Simulation summary

r2SCAN meta-GGA run on cubic perovskite TaNaO3 finished: formation energy = -2.9 eV/atom; vs lab value: TaNaO3 (orthorhombic perovskite, Pnma): formation enthalpy -1378 kJ/mol, or -2.856 eV/atom (powder, 298 K, oxide melt solution calorimetry with thermochemical cycle)
r2SCAN+rVV10 run on rhombohedral SnTl4Te3 (R-3m, rhombohedral) finished: formation energy = -0.3 eV/atom